DFT results

Task: estimate the r2SCAN with HSE06 band edges result for a N substitutional on O (NO) in ordered Mg0.75Zn0.25O [Pmmm] (crystallographic site 2s, (x, y, z) = (0.5, 0, 0.24)).
Answer: (0/−1) charge transition level above the VBM 1.84 eV and (0/−1) charge transition level below the CBM 3.04 eV

Q: What does r2SCAN+rVV10 with HSE06 band edges give for Fddd SrN6(001) on P212121 BaGeO3(001)?
A: The valence-band edge of SrN6 above that of BaGeO3 is 1.07 eV and the conduction-band edge of SrN6 above that of BaGeO3 is 0.48 eV.

Q: What does HISS give for BaCo2Ga9 [P6/mmm]?
A: The density of states within about 0.4 eV of the Fermi energy is 0.135 states/eV per atom.

Task: estimate the r²SCAN result for Ru3GaAl2 [Cmmm].
Answer: modulus of rigidity (G) 114 GPa, E 292 GPa, Poisson ratio 0.28, theoretical density 8.87 g/cm3, bulk modulus B 224 GPa and AU 0.22

Q: What does r²SCAN give for Mg5Pt6Zn [Immm]?
A: The shortest Pt–Zn bond length is 2.66 Å and the shortest Mg–Pt bond length is 2.68 Å.

Q: What does r²SCAN give for LaGaOS2 [Pbcm]?
A: The bulk modulus divided by modulus of rigidity is 2.14, the vl is 5.17 km/s, the shear-wave speed cs is 2.77 km/s, the mean sound speed is 3.10 km/s, the Debye temperature θD is 348 K and the minimum lattice thermal conductivity κ_min is 0.85 W m⁻¹ K⁻¹.

Q: What does r²SCAN give for SrSn8 [I4/mmm]?
A: The real part of the dielectric constant at a wavelength of 633 nm is -23 and the imaginary part of the dielectric constant at a wavelength of 633 nm is 36.

Task: estimate the r²SCAN result for Sr2IrPt3Ge4 [P-4m2].
Answer: bulk resistivity times mean free path along the axis where the product is largest 130 ×10⁻¹⁶ Ω m²

Task: estimate the r²SCAN result for La2Mg4FeCu [Amm2].
Answer: Fe-site Vzz 7.52 ×10²¹ V/m², EFG asymmetry parameter η at the Fe site 0.14, Cu-site Vzz 5.62 ×10²¹ V/m², EFG asymmetry parameter η at the Cu site 0.18, magnitude of the Cu quadrupole coupling constant 29.9 MHz and highest-frequency Cu NQR line 15.0 MHz

Q: What does r2SCAN+SOC give for NiPt [Pmc21]?
A: The BH_max limit is 63 kJ/m³ and the spin contribution to the magnetization is 0.56 T.
In experiments on Ni0.5Pt0.5 (alloy, Fm-3m), the saturation moment per atom is 0.22 μB (average moment per atom).

Q: What does r²SCAN give for Ca2Ni2Zn3 [C2/m]?
A: The average atomic basin volume of calcium from Bader analysis is 14.6 Å³, the average atomic basin volume of nickel from Bader analysis is 19.1 Å³ and the average atomic basin volume of zinc from Bader analysis is 19.4 Å³.

Task: estimate the r2SCAN+rVV10 result for Sr3SnBr8 [C222].
Answer: electron density-of-states effective mass 3.3 m₀, conduction band effective density of states Nc at room temperature 1.5e+20 cm^-3, energy separation between the two lowest conduction bands 0.24 eV, hole effective mass mp* 2.2 m₀, hole DOS mass mdh 4.1 m₀ and effective density of states in the valence band at room temperature 2.1e+20 cm^-3